crystal; symmetry; system; theory; thermodynamic driving force for aqueous decomposition at pH 7 and a potential of 1.23 V [eV atom⁻¹]; atomic fraction lost to dissolution or gas evolution at pH 7 and 1.23 V (excluding O and H) [%]; volume ratio of oxygen-containing solid products to the parent phase at pH 7 and 1.23 V
Sc4Hf3O12; P-1; pH: 7; a Pourbaix diagram (r²SCAN, with tabulated energies of ions and oxides); 0.01; 0.00; 1.0